Simulation summary

Task: estimate the r²SCAN+SOC result for Na2BiCuF8 (P-1).
Answer: magnitude of the valence-band spin splitting 0.00 meV, valence-band spin-splitting constant 0.00 eV Å, CB spin splitting 0.00 meV and spin-splitting strength α in the conduction band 0.00 eV Å

Task: estimate the r2SCAN result for La2Pt4Ga3P (P-4m2).
Answer: L* (CIELAB colour) 74, CIE a* 2, CIELAB b* 1 and C* value in CIELAB color space 2

Task: estimate the r2SCAN result for Ti₄Cr₂SiC₅ (#194).
Answer: largest site-resolved magnetic moment 1.79 μ_B, saturation magnetization 0.36 T, unsigned degree of spin polarisation at EF 29 % and energetic preference for ferromagnetism over the lowest-lying alternative ordering 6 meV per magnetic atom

Q: What does r2SCAN give for TiNi₃Al₄(1 0 0) surface (#139) (7.7 Å thick film)?
A: The electron work function is 4.49 eV.

Task: estimate the HSE06 result for CuCd2GaTe4 (I-4).
Answer: formation energy from the elements -0.50 eV atom⁻¹

Task: estimate the r2SCAN result for CaAg₆O₈ (#225).
Answer: optical absorption per unit volume of a small spherical particle in water between 400 and 700 nm 16 μm²/μm³ and optical absorption per unit volume of a small spherical particle in water between 700 and 1350 nm 16 μm²/μm³

Task: estimate the r2SCAN result for Mg3Ni2IrIn3 (P-62m).
Answer: atomic volume 17.0 Å³ per atom

Q: What does HISS give for MgAuZn (Pm)?
A: The atomic volume is 16.7 Å³ per atom.

Q: What does HSE06 give for CaMn3O(PO4)3 (P21/m)?
A: The max. abs. magnetic moment per Mn atom (within atomic spheres) is 3.39 μ_B.

Task: estimate the r2SCAN result for La₂MnCo₃ (#63).
Answer: magnetic moment 0.00 Bohr magnetons per atom

Q: What does r²SCAN+rVV10 give for C₄H₁₂Cl₄N₂Pt (#64)?
A: The B/G ratio is 3.12, the longitudinal wave velocity is 3.15 km/s, the transverse acoustic velocity is 1.49 km/s, the mean sound velocity vm is 1.68 km/s, the Debye temp. is 223 K and the minimum lattice thermal conductivity κ_min is 0.68 W/mK.

Q: What does HSE06+SOC give for p-type conduction in CdInPS (#160)?
A: The thermopower S with 1e+18 carriers/cm³ at 600 K is 586 μV K⁻¹, the thermopower S with 1e+19 carriers/cm³ at 600 K is 390 μV K⁻¹, the thermopower S with 1e+20 carriers/cm³ at 600 K is 212 μV K⁻¹ and the thermopower S with 1e+21 carriers/cm³ at 600 K is 79 μV K⁻¹.

Q: What does r²SCAN+rVV10 give for Pm-3m VTc(100) on Pn-3m SiC2N4(100)?
A: The d_min (film–substrate) is 1.95 Å and the interface dipole Δ is -2.07 eV.

Q: What does r²SCAN+rVV10 give for orthorhombic SnWO₄ (010)/rhombohedral InF₃ (011̄2)?
A: The work of separation per unit area is 0.715 J/m², the d_min (film–substrate) is 2.23 Å and the interface dipole Δ is -2.40 eV.

Q: What does PBEsol give for Mg₂In₂O₅ (#160)?
A: The lowest q = 0 optical phonon frequency ν_opt (minus sign if imaginary) is 62.87 1/cm, the direction-averaged optical dielectric constant is 4.103 and the directionally averaged long-wavelength refractive index is 2.026.

Task: estimate the HSE06 result for the (001) surface of MnAlSi (I4mm) (ending in Al over Mn, from the bulk band edges).
Answer: surface electron affinity 2.08 eV

Q: What does r²SCAN+rVV10 give for tetragonal AgAlTe₂ (110)/cubic InAs (110), coincidence cell 2?
A: The work of separation per unit interface area is 0.45 J/m², the closest approach of atoms across the junction is 2.44 Å and the interface dipole Δ is 0.11 eV.

Task: estimate the r²SCAN+rVV10 result for SrAl2O4 (P21).
Answer: atomic volume 13.5 Å³ per atom
Measurements on SrAl2O4 (P21) find a volume of 13.71 Å³/atom (diffraction).

Task: estimate the r2SCAN result for Fr₂PdH₆ (#225).
Answer: hull distance 0.0 meV per atom, D_calc 4.80 g/cm3 and heat of formation with spin-orbit effects included -0.254 eV atom⁻¹

Task: estimate the r2SCAN result for LiCm₂HO₃ (#71).
Answer: magnitude of e²qQ/h at the H site 0.019 MHz and highest zero-field quadrupole resonance frequency of the H nuclei 0.015 MHz

Task: estimate the r2SCAN result for Pt₈Al (#139).
Answer: average interband contribution to Im(ε) in the 800–2500 nm range 53

Task: estimate the PET-OMat-S (machine-learned potential) result for Cd₅SSeTe₃ (#8) ((001) biaxial strain, ε = +3%).
Answer: atomic volume 33.4 Å³ per atom

Q: What does r2SCAN give for RbBaSiO₃(OH) (#4)?
A: The energy separation between the two highest valence bands is 0.00 eV.

Q: What does r²SCAN with HSE06's shift give for amorphous Sn52Zn35W13 oxide (remark: a learned potential made the glass)?
A: The computed Tauc gap energy ET is 3.171 eV and the RI at 633 nm is 2.082.

Task: estimate the HSE06+D3 result for carbon dioxide (#136) (at 1 gigapascals) (remark: doubtful: two programs disagree under rVV10).
Answer: a-axis length 4.187 Å and volume strain εV -9.598 %

Q: What does OFR2 give for zincblende gallium arsenide?
A: The compressional wave velocity vp is 5.01 km/s, the shear-wave speed is 2.91 km/s and the Debye temp. is 338 K.
In the lab, it shows a longitudinal speed of sound of 5.24 km/s, a transverse speed of sound of 3.35 km/s (300 K) and a Debye temperature of 344 K (0 K).

Q: What does r2SCAN give for KNaGeO₃ (#33)?
A: The electron density-of-states effective mass is 0.44 m_0, the Nc at 300 K is 7.4e+18 cm⁻³, the splitting between the lowest and second-lowest conduction bands is 1.16 eV, the mh* is 6.3 m_0, the DOS effective mass m*_DOS (holes) is 12 m_0 and the VB effective density of states at 300 K is 1e+21 cm⁻³.

Q: What does r²SCAN+rVV10 give for RbTlZn2Br6 (C2/c)?
A: The Rb 4p PDOS per atom integrated over occupied states is 6.0, the centroid of the occupied Rb 4p PDOS (E_VBM = 0) is -9.49 eV, the Tl 6s PDOS per atom integrated over occupied states is 2.0, the centroid of the occupied Tl 6s PDOS (E_VBM = 0) is -3.41 eV, the Tl 6p PDOS per atom integrated over occupied states is 0.8 and the Zn 3d PDOS per atom integrated over occupied states is 10.

Task: estimate the r²SCAN+rVV10 result for Tl₂InI₃ (#71).
Answer: hull distance 35 meV per atom, cohesive energy (E_coh) 2.57 eV atom⁻¹, D_calc 6.01 g/cm3 and heat of formation with spin-orbit effects included -0.561 eV atom⁻¹

Q: What does r²SCAN+rVV10 give for Ga₂AlBAs₄ (#8)?
A: The harmonic average of the effective mass of holes over crystal directions is 0.173 m_0.

Q: What does r²SCAN+rVV10 with HSE06 band edges give for YOI/WSe₂ bilayer (remark: this method failed a lab check: barrier for holes)?
A: The valence band lineup (WSe₂ measured from YOI) is 1.62 eV.

Q: What does r2SCAN give for HfTiC (#59)?
A: The average interband contribution to Im(ε) in the 800–2500 nm range is 27.